First-principles data

Compound; Space group; System; Functional; Remark; Result; lab value
ZnSiN₂; P3m1; (0001) in-plane biaxial strain of -2%; PBEsol; -; "unit cell dimension a 2.980 Å; c lattice constant 5.254 Å; mass per unit volume 4.993 g/cm³; mean distance to the closest neighbouring atom 1.766 Å; minimum first-shell distance around Zn 1.926 Å; maximum distance from Zn to its first-shell neighbors 2.069 Å"; -
sphalerite (ZnS); -; point defect Br_S, on 1 of 16 sublattice sites; r2SCAN; -; "unit cell dimension a 5.448 Å; average distance from the dopant site to its 4 nearest neighbors 2.665 Å; ΔV_atom/V_atom 3.322 %"; -
Be; P6₃/mmc; -; PBEsol; -; "unit cell dimension a 2.255 Å; c lattice constant 3.568 Å; mass per unit volume 1.905 g/cm³; mean distance to the closest neighbouring atom 2.208 Å; minimum first-shell distance around Be 2.208 Å; maximum distance from Be to its first-shell neighbors 2.255 Å"; a = 2.286, c = 3.583 Å (hcp, 291 K), density 1850 kg/m³ (at STP)
NaNO₂; Imm2; (010) in-plane biaxial strain of +1%; r2SCAN; doubtful; "unit cell dimension a 3.492 Å; minimum first-shell distance around Na 2.431 Å; maximum distance from Na to its first-shell neighbors 2.587 Å"; NaNO2 (Imm2): a = 3.642, b = 5.375, c = 5.653 Å (diffraction, on the paper's own axes)
W₂MoO₉; Cmmm; (001) in-plane biaxial strain of -1.5%; r2SCAN; -; "unit cell dimension a 7.293 Å; lattice constant b 12.61 Å; c lattice constant 3.811 Å; mass per unit volume 5.759 g/cm³; mean distance to the closest neighbouring atom 1.887 Å; minimum first-shell distance around O 1.877 Å"; -
HfPt₂Se₆; C2/m; -; PBE+D3(BJ); -; "unit cell dimension a 18.53 Å; lattice constant b 3.734 Å; c lattice constant 5.707 Å; mass per unit volume 8.772 g/cm³; mean distance to the closest neighbouring atom 2.547 Å; lattice parameter β (conventional cell) 91.66 °"; -
zinc-blende GaP; F-43m; at a pressure of 1 GPa; PBEsol; -; "unit cell dimension a 5.418 Å; mass per unit volume 4.204 g/cm³; mean distance to the closest neighbouring atom 2.346 Å; minimum first-shell distance around Ga 2.346 Å; maximum distance from Ga to its first-shell neighbors 2.346 Å; volumetric change -1.133 %"; "GaP (F-43m) at ambient pressure: density 4.13 g/cm³ (theoretical density); GaP (zinc blende, F-43m) at ambient pressure: a = 5.45 Å"
wurtzite GaN; P6₃mc; at a pressure of 4 GPa; PBEsol; -; "unit cell dimension a 3.160 Å; c lattice constant 5.149 Å; mass per unit volume 6.245 g/cm³; mean distance to the closest neighbouring atom 1.932 Å; minimum first-shell distance around Ga 1.932 Å; maximum distance from Ga to its first-shell neighbors 1.939 Å"; "GaN (P63mc) at ambient pressure: a = 3.19, c = 5.189 Å; GaN (wurtzite, P63mc) at ambient pressure: density 6.1 g/cm³ (300 K)"